Computed values

formula, symmetry, theory, B0 [GPa], expt.
Sc2GeSe4, "R-3m, rhombohedral", r2SCAN+D4, 36, -
Ba6PdPtAu2, "R3, rhombohedral", r2SCAN meta-GGA, 24, -
RbVO3, "Pbcm, orthorhombic", r2SCAN meta-GGA, 29, "bulk modulus 42.9 GPa (single crystal, isothermal, linear P-V fit, single-crystal XRD)"
Cd6Te4SSe, "Cm, monoclinic", PET-OMat-S (machine-learned potential), 38, -
SnIrSe, "Pbca, orthorhombic", r2SCAN meta-GGA, 133, -
Cr8Ru, "I4/mmm, tetragonal", r2SCAN meta-GGA, 129, -
half-Heusler TiNiSn, "F-43m, cubic", r2SCAN+D3, 142, bulk modulus 124.9 GPa
ScBO3, "C2/c, monoclinic", r2SCAN meta-GGA, 197, ScBO3 (R-3c): bulk modulus 166 GPa (synchrotron powder XRD in a diamond anvil cell at room temperature)
ZrTiPd, "P4/nmm, tetragonal", DFT (PBEsol), 143, -
NaSrAs, "F-43m, cubic", DFT (PBEsol), 31, -
matlockite-type BaClF, P4/nmm, B3LYP, 41, "bulk modulus 44 GPa (single crystal, 298 K, ultrasonic pulse echo and Brillouin scattering)"
Bi2MgMnO6, P21/c, r2SCAN+U, 118, -
LaYRh2Ga2, P-3m1, r2SCAN meta-GGA, 98, -
ZrRhPdIn, "F-43m, cubic", r2SCAN meta-GGA, 166, -
Ti3RuPd4, "P4/mmm, tetragonal", r2SCAN meta-GGA, 190, -
HgTe, "F-43m, cubic", "PBEsol, Reuss's bound at 300 K, on the crystal relaxed again in that", 41, bulk modulus 47.59 GPa
CaBi2F8, I4/mmm, r2SCAN meta-GGA, 67, -
PdBi3, "Im-3, cubic", r2SCAN+rVV10, 69, -
MgMnTi2O6, "R3, rhombohedral", r2SCAN meta-GGA, 177, -
ordered TiTa0.75Nb0.25C2, "C2/m, monoclinic", DFT (PBEsol), 300, -
CoTeS, "P3m1, trigonal", r2SCAN+rVV10, 57, -
Ti3W, Immm, DFT (PBEsol), 143, -
MoMnPt6, P4/mmm, r2SCAN meta-GGA, 251, -
Mn2Rh3Ge, "P-3m1, trigonal", DFT (PBEsol), 218, -